DFT results

When the point defect Fe_Mn in SnMnCs2Te4 (space group P-1) (1 in 4) is calculated with PBEsol, the net spin magnetisation per cell is 19 μ_B and the highest spin magnetic moment among all atomic sites is 4.242 μ_B.
We ran AM05+SOC on bcc Ta (+2.4% uniaxial strain along [111]) and found that its volume per atom is 17.7 Å³ per atom. In experiments on unstrained Ta (Im-3m), the volume is 18.06 Å³/atom (diffraction).
We ran AK13 on Cd2ZnS2Te (space group I-4m2) and found that its orientationally averaged electronic relative permittivity εr,∞ is 5.400 and its n_avg (long-wavelength limit, mean over directions) is 2.324.
When n-type conduction in tetragonal TlS (space group I4/mcm) is calculated with HSE06 + SOC, the S (900 K, doping 1e+18 cm⁻³) is -627 μV K⁻¹, the S (900 K, doping 1e+19 cm⁻³) is -442 μV K⁻¹, the S (900 K, doping 1e+20 cm⁻³) is -254 μV K⁻¹ and the S (900 K, doping 1e+21 cm⁻³) is -110 μV K⁻¹.
When electrons in Zn2P2Se6 (space group R-3) is calculated with HSE06 + SOC, the S (300 K, doping 1e+18 cm⁻³) is -312 μV K⁻¹, the S (300 K, doping 1e+19 cm⁻³) is -135 μV K⁻¹ and the S (300 K, doping 1e+20 cm⁻³) is -37 μV K⁻¹.
When CuPt5Mn2 (space group I4/mmm) is calculated with r²SCAN, the L* is 81, the CIELAB red-green coordinate a* is 2, the CIELAB b* is -1 and the C* (CIELAB color) is 2.
We ran r²SCAN on Pd9Mg2Ca (space group P4/mmm) and found that its ε″ (interband, 3 eV) is 11 and its ε″ (interband, 5 eV) is 5.3.
When Se vacancy in HgGa4As4Se (space group R3m) is calculated with r2SCAN+rVV10 with HSE06 band edges, the ZPL (h⁺ capture at q = -1) is 0.74 eV, the dFC (hole capture, initial charge state -1) is 0.17 eV, the average phonon energy for hole capture in charge state -1 is 16 meV, the lower bound on the HR factor for hole capture at charge -1 is 10.6, the ΔEb (classical, nonradiative hole capture, q = -1) is 0.47 eV and the photoluminescence peak energy for radiative recombination of a valence-band hole with the defect in charge state -1 is 0.57 eV.
We ran r²SCAN on Al8Fe4Sc (space group I4/mmm) (remark: without LO-TO splitting) and found that its maximum zone-center phonon frequency (no LO-TO splitting) is 414 cm-1.
When the (100) surface of AgHg2AlS4 (space group I-42m) (ending in 2 S over AgHg2Al, from the bulk band edges) is calculated with r²SCAN, the valence band maximum below the vacuum level is 6.62 eV.
When Zr5Ga2Ge (space group I4/mcm) is calculated with r²SCAN, the magnon bandwidth W is 657 meV.
We ran the RPA on formation and cohesion (on r2SCAN's orbitals) on Li6CuGa2 (space group R-3m) and found that its RPA atomization energy per atom is 2.11 eV/atom and its RPA-calculated E_form is -0.19 eV/atom.
When P2I2O9 (space group Cc) is calculated with r²SCAN, the average Bader volume per P atom is 2.9 Å^3, the average Bader volume per I atom is 20.0 Å^3 and the average Bader volume per O atom is 16.4 Å^3.
When Ru5Ta6Ti (space group Cmmm) is calculated with r²SCAN, the mean imaginary dielectric constant ε₂ due to interband transitions at wavelengths of 800 to 2500 nm is 52.
When the (01-18) face of ordered Cd0.5Zn0.5Te0.5Se0.5 (space group R3m) (ZnTe-terminated, with CdSe beneath, from the bulk band edges) is calculated with HSE06, the valence band maximum below the vacuum level is 5.75 eV.
When holes in Na2SeO4 (space group Fddd) is calculated with HSE06 + SOC (remark: The holes are so heavy that they may hop rather than move in bands, which the calculation assumes), the S (900 K, doping 1e+18 cm⁻³) is 847 μV K⁻¹, the S (900 K, doping 1e+19 cm⁻³) is 648 μV K⁻¹, the S (900 K, doping 1e+20 cm⁻³) is 450 μV K⁻¹ and the S (900 K, doping 1e+21 cm⁻³) is 251 μV K⁻¹.
We ran PBEsol+D3(BJ) on the point defect C_As in ordered CdGeP1.5As0.5 (space group C2) (1 in 4) and found that its calculated widest band gap in the vicinity of the Fermi level is 0.654 eV and its calculated E_LUMO − E_HOMO is 0.000 eV.
We ran r2SCAN+rVV10 on C11H13FN2O5 (space group P-1) and found that its m*_DOS (electrons) is 8.7 m₀, its effective density of states at the conduction band edge at 300 K is 6.5e+20 per cm³, its gap to the next-higher conduction band is 0.32 eV, its effective mass of a hole (m*h) is 13 m₀, its mh* (DOS) is 8.1 m₀ and its valence band effective density of states Nv at 300 K is 5.8e+20 per cm³.
When a tetragonal W5Si3(100)/hexagonal AlN(10-10) junction is calculated with r2SCAN+rVV10 (remark: this method failed a lab check: work of separation), the work per unit area to separate the interface into two free surfaces is 1.90 J/m².
We ran HSE06 on WTiMnO6 (space group P-31c) and found that its calculated band gap is 3.30 eV.
We ran r2SCAN+rVV10 on C12H12N4O7 (space group P21) and found that its average Bader volume per C atom is 9.0 Å^3, its average Bader volume per H atom is 5.1 Å^3, its average Bader volume per O atom is 15.9 Å^3 and its average Bader volume per N atom is 9.7 Å^3.
We ran HSE06 on La4S2TeSeH4 (space group C2/m) and found that its longitudinal sound speed in the polycrystalline material is 4.962 km/s, its polycrystalline transverse sound velocity is 2.979 km/s and its elastic Debye temperature θD is 364.5 K.
When Be3Pb3S2Se4 (space group Cm) (-0.75% uniaxial strain along [010]) is calculated with r²SCAN, the lowest photon energy hν with α ≥ 10 μm⁻¹ is 2.433 eV, the R at 589 nm is 28.69 %, the 589 nm refractive index is 3.261, the imaginary part of the refractive index at 589 nm is 0.368, the 193 nm refractive index is 1.811 and the imaginary part of the refractive index at 193 nm is 1.933.
We ran HSE06 on holes in M'-TaTbO4 and found that its S (300 K, doping 1e+18 cm⁻³) is 597 μV K⁻¹, its S (300 K, doping 1e+19 cm⁻³) is 400 μV K⁻¹, its S (300 K, doping 1e+20 cm⁻³) is 213 μV K⁻¹ and its S (300 K, doping 1e+21 cm⁻³) is 78 μV K⁻¹.
When TaRhNi2 (space group I4/mmm) is calculated with HSE06 (remark: without LO-TO splitting), the maximum zone-center phonon frequency (no LO-TO splitting) is 246 cm-1.
We ran r2SCAN+U on MnSnGeO6 (space group P42nm) and found that its average net Bader charge per Mn atom is 2.07 e, its average net Bader charge per Sn atom is 2.63 e, its average net Bader charge per Ge atom is 2.57 e and its average net Bader charge per O atom is -1.21 e.
We ran r²SCAN on IrLaC2 (space group Cc) and found that its elastic shear modulus is 64.5 GPa, its E-modulus is 172 GPa, its transverse contraction ratio is 0.33, its theoretical density is 9.68 g cm⁻³, its K is 166 GPa and its universal anisotropy is 0.77.
We ran r2SCAN+rVV10 on a CsCl-type TmTl(100)/orthorhombic Sr2Si(001) junction, lattice match 2 (remark: this method failed a lab check: work of separation) and found that its work per unit area to separate the interface into two free surfaces is 1.35 J/m².
When Cu6SnWSe8 (space group F-43m) (at 600 K) is calculated with r²SCAN, the κ_lat is 2.6 W/(m·K), the lattice thermal conductivity κl in the absence of isotopic disorder is 2.7 W/(m·K), the lattice thermal conductivity at a grain size of 100 nm is 1.4 W/(m·K), the thermal diffusivity due to phonons is 1.5 mm²/s, the ρc_v is 1.82 MJ/(m³ K) and the heat-capacity-weighted anharmonic phonon linewidth as a percentage of frequency is 6.2.
When Pd2Ba3O7 (space group I4/mmm) is calculated with r²SCAN, the plasma energy is 3.60 eV, the rms band velocity at the Fermi level is 3.70 ×10⁵ m/s, the electrical resistivity times electron MFP is 17.9 ×10⁻¹⁶ Ω m², the minimum plasma frequency is 0.29 eV, the largest principal value of ωp is 4.41 eV and the product of bulk resistivity and mean free path (ρ0λ) along the optimal axis is 12.0 ×10⁻¹⁶ Ω m².
We ran HSE06 on ZrNbRu4InSn (space group P4/mmm) and found that its calculated Eg (direct) is 0.57 eV.
When Au9VNb2 (space group P-3m1) is calculated with r²SCAN, the E_form is 0.12 eV/atom.